First-principles data

Formula & Symmetry & Case & Functional & Average volume per atom [Å³ per atom] & experiment \\
\hline
zirconium tantalum niobium nitride (ZrTaNbN) & P4mm, No. 99 & superlattice with 1/1 periodicity & PET-OMat-S (machine-learned potential) & 15.5 & - \\
ordered RbGa₀.₅Al₀.₅S₂ & Fddd, No. 70 & - & r²SCAN+rVV10 & 27.7 & - \\
CoSe & Fm-3m & - & DFT (LDA) & 14.0 & CoSe (P63/mmc): volume 15.12 Å³/atom (diffraction) \\
scandium molybdenum carbide (Sc₂Mo₂C₃) & C2/m, No. 12 & - & DFT-r2SCAN & 13.1 & - \\
ordered TaW₀.₅Mo₀.₅ & Fm3̄m, No. 225 & - & DFT-HSE06 & 16.6 & - \\
hafnium indium phosphide (Hf₃InP) & Cmcm, No. 63 & - & DFT-HSE06 & 20.8 & - \\
VF3·3H2O & R3m & - & r²SCAN+U+rVV10 & 9.0 & - \\
intermetallic NbPt₉Ga₂ & P4/mmm, No. 123 & - & DFT-r2SCAN & 15.2 & - \\
intermetallic PdAl₆ & Cmcm, No. 63 & - & DFT-r2SCAN & 16.1 & - \\
Sn₂GeO₆ & Pbcn, No. 60 & - & r²SCAN+rVV10 & 10.8 & - \\
strontium platinum silver germanide (SrPtAgGe₂) & I4̄m2, No. 119 & - & SevenNet-0 (machine-learned potential) & 21.3 & - \\
GeO₂ & Pna2₁, No. 33 & uniaxial strain ε = -1% along [100] & r²SCAN+rVV10 & 14.6 & unstrained GeO2 (P42/mnm): volume 9.21 Å³/atom (diffraction) \\
potassium zirconium telluride (K₂ZrTe₃) & P2₁/c, No. 14 & - & r²SCAN+rVV10 & 35.6 & - \\
MgGeP₂ & I4̄2d, No. 122 & - & DFT-PBEsol & 21.9 & - \\
Ta2MoCo & P4/mmm & - & EAM (force field) & 15.6 & - \\
copper zirconium telluride (Cu₂ZrTe₃) & C2/m, No. 12 & pressurized to 6 GPa & DFT-r2SCAN & 22.9 & - \\
ZnPt3O7 & Pmn21 & - & r²SCAN+U & 11.3 & - \\
lanthanum scandium aluminum oxide (La₂ScAlO₆) & P6̄m2, No. 187 & - & MS2 & 17.5 & - \\
lutetium manganese silicide (LuMn₄Si₂) & P4₂/mnm, No. 136 & - & DFT-r2SCAN & 15.4 & - \\
Hg3S2Se & R3m & - & DFT-HSE06 & 27.1 & - \\
intermetallic BaLa₂Co & C2/m, No. 12 & - & DFT-r2SCAN & 37.3 & - \\
C₁₇H₁₄N₂O₄ & P1̄, No. 2 & - & r²SCAN+rVV10 & 9.0 & - \\
bismuth telluride (Bi₂Te₃) & R3̄c, No. 167 & - & r²SCAN+rVV10 & 37.7 & Bi2Te3 (R-3m): volume 33.95 Å³/atom (diffraction) \\
magnesium scandium chromium sulfide (Mg₂Sc₃CrS₈) & R3̄m, No. 166 & - & DFT-r2SCAN & 20.9 & - \\